Simulation summary

Crystal  Symmetry  Theory  Remark  Result  experiment
In₂Zn₃Se₆  R3, rhombohedral  r²SCAN+rVV10  -  distance to the convex hull 19 meV/atom; E_coh 3.17 eV/atom; ρ 5.39 g/cm^3  -
LiTlBaBr4  P21/m  r²SCAN+rVV10  -  distance to the convex hull 53 meV/atom; E_coh 3.54 eV/atom; ρ 4.96 g/cm^3; ΔHf (incl. SOC) -1.783 eV/atom  -
AgRhF7  Pnma  r²SCAN  -  distance to the convex hull 0.0 meV/atom; E_coh 3.10 eV/atom; ρ 4.15 g/cm^3  -
ReTl₃ClF₆  P4/mbm, tetragonal  r²SCAN  -  distance to the convex hull 17 meV/atom; E_coh 3.88 eV/atom; ρ 7.17 g/cm^3; ΔHf (incl. SOC) -1.974 eV/atom  -
rhombohedral holmium oxyfluoride  -  r²SCAN  4f levels left out  distance to the convex hull 0.0 meV/atom; ρ 8.66 g/cm^3  HoOF (phase not stated): density 8.4 g/cm³
C₉H₉N₃O₅  P-1, triclinic  r²SCAN+rVV10  -  distance to the convex hull 439 meV/atom; E_coh 4.78 eV/atom; ρ 1.64 g/cm^3  -
SnAg₆Ba₁₂  Im-3, cubic  r²SCAN  -  distance to the convex hull 29 meV/atom; E_coh 2.63 eV/atom; ρ 5.01 g/cm^3; ΔHf (incl. SOC) -0.261 eV/atom  -
double perovskite MnCoNd₂O₆  -  r²SCAN+U  4f levels left out  distance to the convex hull 0.0 meV/atom; ρ 7.13 g/cm^3; total magnetic moment without the 4f contribution 6 μB per formula unit  -
LiAc4AuO8  Cmmm  r²SCAN  -  distance to the convex hull 0.0 meV/atom; E_coh 5.91 eV/atom; ρ 9.06 g/cm^3; ΔHf (incl. SOC) -2.930 eV/atom  -
BiCmCl₆  C2, monoclinic  r²SCAN+rVV10  -  distance to the convex hull 65 meV/atom; E_coh 3.69 eV/atom; ρ 4.44 g/cm^3; total magnetic moment 7 μB per formula unit; ΔHf (incl. SOC) -1.799 eV/atom  -
Bi₄CaBaO₈  R3m, rhombohedral  r²SCAN  -  distance to the convex hull 129 meV/atom; E_coh 4.29 eV/atom; ρ 7.39 g/cm^3; ΔHf (incl. SOC) -1.595 eV/atom  -
NaCaPO₄ (sodium calcium phosphate)  Cmcm, orthorhombic  r²SCAN  -  distance to the convex hull 11 meV/atom; E_coh 5.42 eV/atom; ρ 2.99 g/cm^3  NaCaPO4 (buchwaldite): density 3.21 g/cm³
HoPrNa₂Se₄  P2/m, monoclinic  r²SCAN+rVV10  4f levels left out  distance to the convex hull 9 meV/atom; ρ 5.32 g/cm^3  -
calcite-type chromium borate  -  r²SCAN+U  -  distance to the convex hull 0.0 meV/atom; ρ 4.24 g/cm^3  -
UTl₂S₂Br₄  C2/m, monoclinic  r²SCAN+rVV10  -  distance to the convex hull 129 meV/atom; E_coh 3.60 eV/atom; ρ 6.20 g/cm^3; ΔHf (incl. SOC) -1.044 eV/atom  -
Ac₂O₂S  P-3m1, trigonal  r²SCAN  -  distance to the convex hull 0.0 meV/atom; E_coh 6.55 eV/atom; ρ 7.77 g/cm^3; ΔHf (incl. SOC) -3.408 eV/atom  -
Ho₂NdNa₃Se₆  C2/m, monoclinic  r²SCAN+rVV10  4f levels left out  distance to the convex hull 4 meV/atom; ρ 5.52 g/cm^3  -
Sc₃DyLi₄Se₈  R-3m, rhombohedral  r²SCAN  -  distance to the convex hull 8 meV/atom; ρ 4.67 g/cm^3  -
EuAsO₂Cl  P2₁/m, monoclinic  r²SCAN  -  distance to the convex hull 104 meV/atom; E_coh 4.54 eV/atom; ρ 4.96 g/cm^3  -
AgF₃ (silver trifluoride)  Pnma, orthorhombic  r²SCAN  -  distance to the convex hull 0.0 meV/atom; ρ 4.41 g/cm^3  -
HoCr6Ge6  Amm2  r²SCAN  One compound that might be among its lowest competing phases, Cr11Ge8 (from the Materials Project, space group Pnma, with 76 atoms in its primitive cell), went uncalculated, so the energy above the hull may be too low  distance to the convex hull 9 meV/atom  -
SnTiO₄  Cmmm, orthorhombic  r²SCAN  -  distance to the convex hull 25 meV/atom; E_coh 5.79 eV/atom; ρ 5.67 g/cm^3; ΔHf (incl. SOC) -2.569 eV/atom  -
K6SBr2Cl2  C2/m  r²SCAN+rVV10  -  distance to the convex hull 64 meV/atom; E_coh 3.12 eV/atom; ρ 2.06 g/cm^3  -
TlCuS₂O₈  P-3, trigonal  r²SCAN+U  -  distance to the convex hull 80 meV/atom; ρ 4.67 g/cm^3; ΔHf (incl. SOC) -1.275 eV/atom  -
C₆H₂PO₂F₅  P2₁, monoclinic  r²SCAN+rVV10  -  distance to the convex hull 462 meV/atom; E_coh 4.99 eV/atom; ρ 2.09 g/cm^3  -
MoSc₃Na₄O₈  R-3m, rhombohedral  r²SCAN+U  -  distance to the convex hull 0.0 meV/atom; ρ 4.01 g/cm^3  -
Ca₂Sb₂O₈  P-1, triclinic  r²SCAN  -  distance to the convex hull 119 meV/atom; E_coh 4.71 eV/atom; ρ 4.40 g/cm^3; ΔHf (incl. SOC) -2.040 eV/atom  -
Tl2HgBr2  P21/m  r²SCAN+rVV10  -  distance to the convex hull 86 meV/atom; E_coh 2.36 eV/atom; ρ 7.66 g/cm^3; ΔHf (incl. SOC) -0.603 eV/atom  -
VCu₂Ra₂F₁₂  P-1, triclinic  r²SCAN+U  -  distance to the convex hull 2 meV/atom; ρ 5.95 g/cm^3; ΔHf (incl. SOC) -3.058 eV/atom  -
MnS₂ (manganese disulfide)  C2/m, monoclinic  r²SCAN+rVV10  -  distance to the convex hull 0.0 meV/atom; E_coh 4.00 eV/atom; ρ 3.57 g/cm^3  MnS2 (hauerite, Pa-3): density 3.5 g/cm³ (specific gravity of natural mineral)
PuRbCsO₃  C2/c, monoclinic  r²SCAN+U  -  distance to the convex hull 78 meV/atom; ρ 5.79 g/cm^3  -
FrFe(SO4)2  P-3  r²SCAN+U  -  distance to the convex hull 0.0 meV/atom; ρ 4.11 g/cm^3; ΔHf (incl. SOC) -1.782 eV/atom  -